## Zn2Ga5Al4 in P-1
DFT-r2SCAN results
bare conduction-electron plasma energy Ep: 10.10 eV
lowest of the three principal unscreened plasma energies: 9.77 eV
lowest plasmon energy: 14.43 eV
−Re(ε)/Im(ε) at a wavelength of 633 nm: 2.7
αs (opaque sample): 8 %
fraction of daylight transmitted by a 10-nm-thick film: 8 %

## Ca2MgTl4Al2 in P-1
BEEF-vdW results
DOS within ~0.4 eV of EF: 0.425 states/eV per atom

## Ba4CaB3N6 in Im-3m
DFT-r2SCAN results
imaginary part of the interband dielectric function at 0.5 eV: 19
imaginary part of the interband dielectric function at 0.75 eV: 7.5
imaginary part of the interband dielectric function at 1 eV: 1.4
imaginary part of the interband dielectric function at 1.25 eV: 0.71
imaginary part of the interband dielectric function at 1.5 eV: 0.61
imaginary part of the interband dielectric function at 2 eV: 1.5

## Ba2OAtF in C2/m
r²SCAN with spin–orbit coupling results
spin splitting ΔEVB: 0.00 meV
valence-band spin-splitting coefficient α: 0.00 eV Å
conduction band spin-splitting energy: 0.00 meV
coefficient α of the linear-in-k spin splitting in the conduction band: 0.00 eV Å

## Ti1.5Zr1.5Si in P42/n, disordered solid solution
DFT-r2SCAN results
E_mix: 47.6 meV/atom
regular solution parameter Ω: 0.254 eV per shared site
theoretical density: 5.28 g/cm3
departure of the cell volume from Vegard's law (positive if larger): 0.9 %

## Y3InN in Pm-3m
BEEF-vdW results
lowest Γ-point phonon frequency excluding acoustic modes (imaginary reported as negative): 112.5 cm⁻¹

## CsVO2(SeO3) in P21
DFT-r2SCAN results
elastic constant C46: -3.4 GPa

## Ba3Si2N2 in P21/m
r²SCAN+rVV10 results
plasma frequency ωp: 1.92 eV
rms electron group velocity at EF: 4.10 ×10⁵ m/s
ρλ: 55.0 ×10⁻¹⁶ Ω m²
minimum plasma frequency: 0.39 eV
plasma frequency along the direction where it is highest: 3.22 eV
ρλ product along the best axis: 19.4 ×10⁻¹⁶ Ω m²

## CsYMgCl6 in P312
r²SCAN+rVV10 results
energy separation between the two highest valence bands: 0.00 eV

## CsRbAlF6 in P3m1
DFT-r2SCAN results
Al-3p N(EF) per eV per Al atom: 0.001
F-2p N(EF) per eV per F atom: 1.71

## Hf2Ni2InSb in I-42d
DFT-r2SCAN results
EFG tensor eigenvalue Vzz for Sb: 2.46 ×10²¹ V/m²
antimony electric field gradient (EFG) asymmetry parameter: 0.00
absolute value of eQV_zz/h at the antimony nucleus: 32.3 MHz
Sb NQR frequency ν_NQR (highest line): 9.68 MHz

## CoPtO4 in P21/c
r²SCAN+U results
elastic constant C11: 355 GPa
elastic constant C12: 151 GPa
elastic constant C13: 136 GPa
elastic constant C22: 225 GPa
elastic constant C23: 125 GPa
elastic constant C33: 429 GPa

## Pm6CuS5 in C2/m, neutral S vacancy
DFT-r2SCAN results
remark: 4f moments left out
change in total supercell magnetisation on introducing a vacancy: 0.00 Bohr magnetons

## film of CoAl(110) [Pm-3m] on Sc2O3(110) [Ia-3]
r²SCAN+rVV10 with HSE06 band edges results
remark: this method failed a lab check: a barrier's change between two metals on one substrate
n-type SBH: 1.62 eV
p-type SBH: 4.06 eV

## Ca5Ni2As in I4/mcm
DFT-r2SCAN results
EFG tensor eigenvalue Vzz for Ni: 2.21 ×10²¹ V/m²
nickel electric field gradient (EFG) asymmetry parameter: 0.71
absolute value of eQV_zz/h at the nickel nucleus: 8.67 MHz
Ni NQR frequency ν_NQR (highest line): 4.69 MHz
EFG tensor eigenvalue Vzz for As: 3.21 ×10²¹ V/m²
arsenic electric field gradient (EFG) asymmetry parameter: 0.00

## SrCO3 in R3m
MACE-MPA-0 (machine-learned potential) results
mean atomic volume: 13.7 A^3/atom
expt.: SrCO3 (Pnma): volume 12.76 Å³/atom (diffraction)

## La2OS2 in P21/c, at 300 K
DFT-r2SCAN results
phonon frequency at which cumulative κ_lat reaches 50% of the total: 43 cm⁻¹
phonon frequency at which cumulative κ_lat reaches 90% of the total: 122 cm⁻¹

## FeCoAs2 in Cm
DFT-r2SCAN results
largest local moment: 2.63 Bohr magnetons
saturation magnetisation μ_0M_s: 0.00 T
absolute spin polarisation at the Fermi level: 0.00 %
energetic preference for ferromagnetism over the lowest-lying alternative ordering: -7 meV per magnetic atom

## SnTiSe2Te2 in P2/m
LDA (VWN) results
calculated bandgap: 0.00 eV

## C10H10Li2O8S2 in P21/c
DFT-HSE06 results
calculated minimum vertical gap between the valence and conduction bands: 3.80 eV
calculated band gap with SOC: 3.80 eV

## Bi3InTe6 in C2/m
r²SCAN+rVV10 results
calculated bandgap: 1.03 eV

## C6H18Cl4MnN2 in P21/c
r²SCAN with spin–orbit coupling results
anisotropy constant K: 0.0050 MJ/m³

## NaTl4In3Br8 in R-3m
r²SCAN+rVV10 shifted to the HSE06 gap results
calculated absorption onset relative to the band gap: 0.15 eV
energy at which direct absorption first reaches 10 per micrometre: 3.10 eV
absorption coefficient at 589 nm from direct transitions: 0.81 per μm
ideal solar cell efficiency η (thickness L = 0.5 μm, direct absorption): 19.4 %

## ScCu6O8 in Fm-3m
HISS results
DOS within ~0.4 eV of EF: 0.327 states/eV per atom

## BaNiP2O7 in P-1, at 300 K
r²SCAN+U results
κph: 2.4 W/(m·K)
lattice thermal conductivity κ_pure of isotopically pure material: 2.4 W/(m·K)
κph with boundary scattering for 100 nm grains: 1.8 W/(m·K)
lattice thermal diffusivity (D_lat): 1.1 mm²/s
constant-volume volumetric heat capacity ρc_v: 2.14 MJ/(m³ K)
anharmonic phonon line width in % of frequency (heat-capacity-weighted average): 2.0

## Na4GeO4 in P-1
DFT-r2SCAN results
theoretical density: 3.14 g/cm3
formation energy ΔEcp relative to the most competing phases: -123 meV/atom
cohesive energy per atom: 4.05 eV per atom

## Sn2GeSi in C2, -1.2% uniaxial strain along [100]
PET-OMat-S (machine-learned potential) results
mean atomic volume: 28.4 A^3/atom

## Na2Cr2TiS6 in C2/m
DFT-r2SCAN results
splitting between the top valence band and the next same-spin band: 0.00 eV

## Si(110) [Fd-3m]/CuAlS2(110) [I-42d], fit 2
r²SCAN+rVV10 results
ideal work of adhesion: 2.05 J m-2
shortest interatomic distance across the interface: 2.24 angstrom

## ZrTaAg in P4/nmm
DFT-r2SCAN results
absolute value of eQV_zz/h at the tantalum nucleus: 1174 MHz
Ta NQR frequency ν_NQR (highest line): 251 MHz
EFG tensor eigenvalue Vzz for Ag: -3.96 ×10²¹ V/m²
silver electric field gradient (EFG) asymmetry parameter: 0.00

## LiFeO3 in R-3
BEEF-vdW results
mean atomic volume: 9.7 A^3/atom

## Cu15Zn4Ge in P4/mmm
DFT-r2SCAN results
L* value: 88
a* coordinate in CIELAB color space: 2
b* value: 17
chroma in the CIE L*a*b* colour space: 18